| formula | symmetry | expt. | theory | result |
|---|---|---|---|---|
| ScMg₅Ag₄ | P4/mmm, No. 123 | - | r2SCAN meta-GGA | real permittivity ε′ at 633 nm -12; absorptive part ε2 of the complex permittivity for 633 nm light 16 |
| lithium niobate-type magnesium metatitanate | - | MgTiO3 (R-3): volume 10.26 Å³/atom (diffraction) | MACE-MPA-0+D3(BJ) (machine-learned potential) | V/N 10.3 Å3/atom |
| Gd3IO8 | Cmcm | - | r2SCAN meta-GGA | average Bader volume of Gd 14.4 Å3; average Bader volume of I 8.2 Å3; average Bader volume of O 12.8 Å3 |
| alpha-indium monochloride | - | formation enthalpy -186 kJ/mol (298 K) | SCAN | formation energy from the elements -1.00 eV per atom |